Computed values

Cr1 Mn1 Ta1 W1 (F-43m)
functional: r²SCAN
g(EF): 0.30 per eV per atom

alpha-N (Pa-3)
functional: HSE06+BSE
exciton binding energy (lowest direct state): 6.441 eV
n_BSE(589 nm): 1.395
lab value: N2 (Pa-3): refractive index 1.252 (film, at 670 nm, 19 K, two-angle laser interferometry)

La2 N5 P1 Th1 (I4/mcm)
functional: r²SCAN
effective mass of electrons in the (001) plane: 2.7 m_e
electron mass parallel to the c-axis: 0.64 m_e

NiCo2SiO4 (Cm)
functional: r2SCAN+U
net magnetization: 0.75 μ_B/atom